Computed values

1. AlF₅Mn (Immm), +0.8% (100) biaxial strain: DFT-HSE06 min. optical phonon freq. at Γ (imag. as negative) 69.60 cm^-1
2. HfSSe₂ (P2₁/m): r2SCAN+rVV10 m_e* (2° from [100]) 0.11 m0, electron effective mass in a direction tilted 2 degrees from the perpendicular to the ab plane 5.5 m0, electron effective mass along b 5.5 m0
3. C₂H₆N₄NaO₄P (C2/c): r2SCAN+rVV10 (remark: without LO-TO splitting) highest Γ-point phonon frequency 3548 cm^-1
4. amorphous Si20Te80: r2SCAN+rVV10 (remark: a learned potential made the glass; this method failed its lab check; its conductivities tend to be low) vibrational thermal conductivity at 100 K in the Allen–Feldman model 0.105 W/m-K, vibrational thermal conductivity at 150 K in the Allen–Feldman model 0.109 W/m-K, vibrational thermal conductivity at 200 K in the Allen–Feldman model 0.110 W/m-K, vibrational thermal conductivity at 250 K in the Allen–Feldman model 0.111 W/m-K, vibrational thermal conductivity at 400 K in the Allen–Feldman model 0.112 W/m-K, vibrational thermal conductivity at 500 K in the Allen–Feldman model 0.113 W/m-K
5. AuPd₅ (C2/m): DFT-r2SCAN Curie temperature T_C 268 K, mean-field transition temperature T_MF 322 K, asymptotic Curie temperature 321 K, magnon energy bandwidth 685 meV
6. Cu₄HfLi (F4̄3m): DFT-HSE06 density of states within about 0.2 eV of the Fermi energy 0.435 states/eV per atom, isotropic shear modulus μ (Hill approximation) 50.64 GPa, isotropic Young's modulus in the Voigt–Reuss–Hill (VRH) scheme 131.6 GPa, C11 159.2 GPa, C12 83.89 GPa, C44 61.75 GPa
7. Ba2PbPuO6 (Fm-3m): DFT-r2SCAN total magnetic moment per atom 0.0 μB/atom
8. F₄Fr₂Yb (I4/mmm): DFT-r2SCAN number of electrons in occupied 5d states per Yb atom 0.8, mean energy of the filled ytterbium 5d states measured from the Fermi level -8.76 eV, number of electrons in occupied 4f states per Yb atom 13.8, mean energy of the filled ytterbium 4f states measured from the Fermi level -0.30 eV, number of electrons in occupied 2p states per F atom 5.7, mean energy of the filled fluorine 2p states measured from the Fermi level -7.60 eV
9. AlO₄W (C2/m), valence-band holes: HSE06 + SOC (remark: The holes are so heavy that they may hop rather than move in bands, which the calculation assumes) Seebeck coefficient at 900 K and a carrier concentration of 1e+18 cm⁻³ 840 μV K⁻¹, Seebeck coefficient at 900 K and a carrier concentration of 1e+19 cm⁻³ 642 μV K⁻¹, Seebeck coefficient at 900 K and a carrier concentration of 1e+20 cm⁻³ 443 μV K⁻¹, Seebeck coefficient at 900 K and a carrier concentration of 1e+21 cm⁻³ 240 μV K⁻¹
10. HoPSeS3 (P-1): r2SCAN+rVV10 hole effective mass at 10° from the normal to the ac plane 1.7 m0, hole mass 10° off [101] 3.3 m0, hole mass 3° off [101̄] 4.3 m0
11. CsHoK₂O₈P₂ (P3̄m1), electrons in the conduction band: r2SCAN + SOC maximum power factor per unit relaxation time (PF/τ) for Seebeck magnitudes ≥ 100 μV/K at 300 K 2.8 ×10¹⁰ W/(m K² s), maximum power factor per unit relaxation time (PF/τ) for Seebeck magnitudes ≥ 100 μV/K at 600 K 10 ×10¹⁰ W/(m K² s)
12. Ge₂Si (Imm2), uniaxially strained by -3% along [001]: TM (remark: doubtful: the cell isn't fully relaxed) total energy per atom referenced to zero strain 6.104 meV atom⁻¹, uniaxial stress (tension positive) -2.784 GPa
13. UPdAs2 (P4/nmm): DFT-r2SCAN average volume per atom 19 Å3/atom
14. F₆MgNiZn (P3̄1c): r2SCAN+U Mg root mean square displacement (1D RMSD) at 0 K 0.050 Å, Zn root mean square displacement (1D RMSD) at 0 K 0.042 Å, Ni root mean square displacement (1D RMSD) at 0 K 0.040 Å, F root mean square displacement (1D RMSD) at 0 K 0.059 Å
15. Ba₃S₆Sc₂ (I4/mmm), electrons in the conduction band: r2SCAN + SOC maximum power factor per unit relaxation time (PF/τ) for Seebeck magnitudes ≥ 100 μV/K at 900 K 15 ×10¹⁰ W/(m K² s)
16. MoP₂ (C2/m), +3% (001) biaxial strain: DFT-r2SCAN (remark: without LO-TO splitting) highest Γ-point phonon frequency 427 cm^-1
17. glassy Ge₀.₅Se₀.₃₁Te₀.₁₉: r2SCAN+rVV10 (remark: a learned potential made the glass) harmonic vibrational heat capacity per unit mass at 100 K 0.216 kJ/(kg K), harmonic vibrational heat capacity per unit mass at 150 K 0.252 kJ/(kg K), harmonic vibrational heat capacity per unit mass at 200 K 0.268 kJ/(kg K), harmonic vibrational heat capacity per unit mass at 250 K 0.277 kJ/(kg K), harmonic vibrational heat capacity per unit mass at 300 K 0.281 kJ/(kg K), harmonic vibrational heat capacity per unit mass at 400 K 0.286 kJ/(kg K)
18. Ir₂O₇Sb₂ (Fd3̄m): MACE-MPA-0 (machine-learned potential) average volume per atom 13 Å3/atom
19. PSeU (P4/nmm): DFT-r2SCAN total magnetic moment per atom 0.8 μB/atom [lab value: PSeU (I4/mmm): saturation moment per atom 0.3433 μB (5 K, spontaneous moment from easy-axis magnetisation)]
20. TiFeGa5 (P4/mmm): DFT-r2SCAN K_0 108 GPa
21. C₄NbTa₄ (I4/m): PBEsol+DMFT largest local d moment surviving at long times in the paramagnet 0.121 μ_B, maximum instantaneous local moment of a d shell 1.679 μ_B, quasiparticle mass enhancement 1.037
22. Al₆MgRu₅ (Immm): DFT-r2SCAN shear elastic modulus 111 GPa, elastic modulus (E) 278 GPa, Poisson's ratio ν 0.25, ρ_calc 6.98 g/cm^3, bulk modulus 186 GPa, universal anisotropy index (5G_V/G_R + K_V/K_R − 6) 0.12
23. Cr₄LaO₁₂Tb₃ (Pm): r2SCAN+U electric field gradient V_zz at La -11.2 ×10²¹ V/m², EFG asymmetry parameter η at the La site 0.44, absolute value of eQV_zz/h at the lanthanum nucleus 55.9 MHz, La NQR frequency ν_NQR (highest line) 11.7 MHz
24. Pd(001) on Li3PO4(010) (lithiophosphate structure): r2SCAN+rVV10 equilibrium interfacial distance d_0 2.32 Å
25. CoFe₂MgO₂₄P₆Ti₃ (P1): r2SCAN+U total magnetic moment per atom 0.2 μB/atom
26. BeGa₂La₂O₇ (P4̄2₁m): DFT-r2SCAN average QTAIM atomic volume of La 18.7 Å3, average QTAIM atomic volume of Be 1.4 Å3, average QTAIM atomic volume of Ga 8.9 Å3, average QTAIM atomic volume of O 14.6 Å3
27. β-Zn3(PO4)2 (P21/c): DFT-r2SCAN hole band mass in a direction inclined at 10° to [100] 5.3 m0, effective mass of holes at 10° to the ab-plane normal 6.0 m0, effective mass of holes in the b direction 9.9 m0
28. Fe₂NiP (I4̄): DFT-r2SCAN (remark: metallic, and in good metals electrons carry most of the heat) K/μ 2.49, v_l 6.07 km s⁻¹, transverse sound velocity 3.11 km s⁻¹, average sound speed v_avg 3.48 km s⁻¹, Debye temperature 464 K, minimum lattice thermal conductivity 1.4 W/m-K
29. GaGe₇Hf₄ (I4̄m2): DFT-r2SCAN shear elastic modulus 81.3 GPa, elastic modulus (E) 200 GPa, Poisson's ratio ν 0.23, ρ_calc 10.1 g/cm^3, bulk modulus 120 GPa, universal anisotropy index (5G_V/G_R + K_V/K_R − 6) 0.22
30. TiZnSn (Amm2), 119Sn Mössbauer spectrum: DFT-r2SCAN ⟨δ⟩ relative to CaSnO₃ or SnO₂ 1.82 mm/s
31. Co₂Ir₉Ta₃Zn₄ (Cmmm): DFT-r2SCAN heat of formation -0.5 eV/atom
32. PbMnSBr2 (Cmcm): r2SCAN+U+rVV10 shear elastic modulus 20 GPa, elastic modulus (E) 50 GPa